scheelite-type KTcO4 in I4_1/a by r²SCAN => maximum phonon frequency 970 cm⁻¹, zone-center wavenumber ν_LO of the highest longitudinal mode 970 cm⁻¹, arithmetic mean of the phonon frequencies 356 cm⁻¹, Debye temperature from the mean phonon frequency 683 K, largest gap in the phonon spectrum 523 cm⁻¹, energy of zero-point lattice vibrations 66.2 meV/atom
BaYTe2F in P4/mmm by r2SCAN+rVV10 => maximum phonon frequency 489 cm⁻¹, zone-center wavenumber ν_LO of the highest longitudinal mode 442 cm⁻¹, arithmetic mean of the phonon frequencies 125 cm⁻¹, Debye temperature from the mean phonon frequency 241 K, largest gap in the phonon spectrum 148 cm⁻¹, energy of zero-point lattice vibrations 23.3 meV/atom
BaTe3O7 in P2_1/c by r²SCAN => maximum phonon frequency 792 cm⁻¹, zone-center wavenumber ν_LO of the highest longitudinal mode 792 cm⁻¹, arithmetic mean of the phonon frequencies 313 cm⁻¹, Debye temperature from the mean phonon frequency 601 K, largest gap in the phonon spectrum 42 cm⁻¹, energy of zero-point lattice vibrations 58.3 meV/atom
L12 ErPt3 by r²SCAN => maximum phonon frequency 168 cm⁻¹, arithmetic mean of the phonon frequencies 116 cm⁻¹, Debye temperature from the mean phonon frequency 222 K, largest gap in the phonon spectrum 0 cm⁻¹, energy of zero-point lattice vibrations 21.6 meV/atom, c_V(298 K) 0.129 J/g·K
MnInO3 in P6_3cm by r2SCAN+U => maximum phonon frequency 732 cm⁻¹, arithmetic mean of the phonon frequencies 347 cm⁻¹, Debye temperature from the mean phonon frequency 666 K, largest gap in the phonon spectrum 0 cm⁻¹, energy of zero-point lattice vibrations 64.6 meV/atom, c_V(298 K) 0.444 J/g·K
SrGaGe in P6_3/mmc by r²SCAN => maximum phonon frequency 239 cm⁻¹, arithmetic mean of the phonon frequencies 132 cm⁻¹, Debye temperature from the mean phonon frequency 252 K, largest gap in the phonon spectrum 0 cm⁻¹, energy of zero-point lattice vibrations 24.5 meV/atom, c_V(298 K) 0.313 J/g·K [experiment: SrGaGe (alloy, P6/mmm): Debye temperature 250 K (calorimetric, T^3 term of normal-state low-temperature heat capacity)]
InAl4Sb5 in Imm2 by r2SCAN+rVV10 => maximum phonon frequency 335 cm⁻¹, zone-center wavenumber ν_LO of the highest longitudinal mode 330 cm⁻¹, arithmetic mean of the phonon frequencies 183 cm⁻¹, Debye temperature from the mean phonon frequency 350 K, largest gap in the phonon spectrum 100 cm⁻¹, energy of zero-point lattice vibrations 34.0 meV/atom
VSb3(PO4)6 in P1 by r2SCAN+U => maximum phonon frequency 1313 cm⁻¹, zone-center wavenumber ν_LO of the highest longitudinal mode 1311 cm⁻¹, arithmetic mean of the phonon frequencies 513 cm⁻¹, Debye temperature from the mean phonon frequency 984 K, largest gap in the phonon spectrum 281 cm⁻¹, energy of zero-point lattice vibrations 95.4 meV/atom
Ba3Fe2TiO9 in P6_3mc by r2SCAN+U => maximum phonon frequency 768 cm⁻¹, arithmetic mean of the phonon frequencies 305 cm⁻¹, Debye temperature from the mean phonon frequency 586 K, largest gap in the phonon spectrum 27 cm⁻¹, energy of zero-point lattice vibrations 56.8 meV/atom, c_V(298 K) 0.427 J/g·K
SmCdGa in P-62m by r²SCAN => maximum phonon frequency 181 cm⁻¹, arithmetic mean of the phonon frequencies 114 cm⁻¹, Debye temperature from the mean phonon frequency 218 K, largest gap in the phonon spectrum 0 cm⁻¹, energy of zero-point lattice vibrations 21.2 meV/atom, c_V(298 K) 0.219 J/g·K
Li3GdSb2 in P-3m1 by r²SCAN (remark: may be too low, without LO-TO splitting) => maximum phonon frequency 404 cm⁻¹
MgFeIrO6 in P-31c by r2SCAN+U (remark: may be too low, without LO-TO splitting) => maximum phonon frequency 740 cm⁻¹
Hf5Sn4 in P6_3/mcm by r²SCAN => maximum phonon frequency 233 cm⁻¹, arithmetic mean of the phonon frequencies 124 cm⁻¹, Debye temperature from the mean phonon frequency 238 K, largest gap in the phonon spectrum 0 cm⁻¹, energy of zero-point lattice vibrations 23.1 meV/atom, c_V(298 K) 0.159 J/g·K
Cu2CdGeTe3Se in Cm by r2SCAN+rVV10 (remark: may be too low, without LO-TO splitting) => maximum phonon frequency 247 cm⁻¹
Cu3AsS4 in P-43m by r²SCAN => maximum phonon frequency 331 cm⁻¹, arithmetic mean of the phonon frequencies 193 cm⁻¹, Debye temperature from the mean phonon frequency 371 K, largest gap in the phonon spectrum 63 cm⁻¹, energy of zero-point lattice vibrations 35.9 meV/atom, c_V(298 K) 0.465 J/g·K
CaV2O6 in C2/m by r²SCAN => maximum phonon frequency 984 cm⁻¹, zone-center wavenumber ν_LO of the highest longitudinal mode 984 cm⁻¹, arithmetic mean of the phonon frequencies 399 cm⁻¹, Debye temperature from the mean phonon frequency 765 K, largest gap in the phonon spectrum 0 cm⁻¹, energy of zero-point lattice vibrations 74.1 meV/atom
Cd2OS in Cm by r²SCAN => maximum phonon frequency 468 cm⁻¹, zone-center wavenumber ν_LO of the highest longitudinal mode 468 cm⁻¹, arithmetic mean of the phonon frequencies 210 cm⁻¹, Debye temperature from the mean phonon frequency 403 K, largest gap in the phonon spectrum 56 cm⁻¹, energy of zero-point lattice vibrations 39.1 meV/atom
PtGaCrO6 in P4_2nm by r²SCAN (remark: may be too low, without LO-TO splitting) => maximum phonon frequency 756 cm⁻¹
Ba2WO3F4 in Cc by r²SCAN => maximum phonon frequency 978 cm⁻¹, zone-center wavenumber ν_LO of the highest longitudinal mode 975 cm⁻¹, arithmetic mean of the phonon frequencies 277 cm⁻¹, Debye temperature from the mean phonon frequency 532 K, largest gap in the phonon spectrum 177 cm⁻¹, energy of zero-point lattice vibrations 51.5 meV/atom
Ba(OCN)I in Pnma by r²SCAN => maximum phonon frequency 2288 cm⁻¹, zone-center wavenumber ν_LO of the highest longitudinal mode 2288 cm⁻¹, arithmetic mean of the phonon frequencies 404 cm⁻¹, Debye temperature from the mean phonon frequency 775 K, largest gap in the phonon spectrum 919 cm⁻¹, energy of zero-point lattice vibrations 75.1 meV/atom
Ca6NbO8 in Fm-3m by r²SCAN (remark: may be too low, without LO-TO splitting) => maximum phonon frequency 603 cm⁻¹
Ti5S8 in C2/m by r²SCAN => maximum phonon frequency 418 cm⁻¹, arithmetic mean of the phonon frequencies 242 cm⁻¹, Debye temperature from the mean phonon frequency 464 K, largest gap in the phonon spectrum 10 cm⁻¹, energy of zero-point lattice vibrations 45.0 meV/atom, c_V(298 K) 0.578 J/g·K
Cs7Cd3Br13 in I4/mcm by r2SCAN+rVV10 => maximum phonon frequency 215 cm⁻¹, zone-center wavenumber ν_LO of the highest longitudinal mode 215 cm⁻¹, arithmetic mean of the phonon frequencies 76 cm⁻¹, Debye temperature from the mean phonon frequency 147 K, largest gap in the phonon spectrum 15 cm⁻¹, energy of zero-point lattice vibrations 14.2 meV/atom
SiAsSe in Pnna by r2SCAN+rVV10 => maximum phonon frequency 495 cm⁻¹, arithmetic mean of the phonon frequencies 221 cm⁻¹, Debye temperature from the mean phonon frequency 424 K, largest gap in the phonon spectrum 113 cm⁻¹, energy of zero-point lattice vibrations 41.1 meV/atom, c_V(298 K) 0.365 J/g·K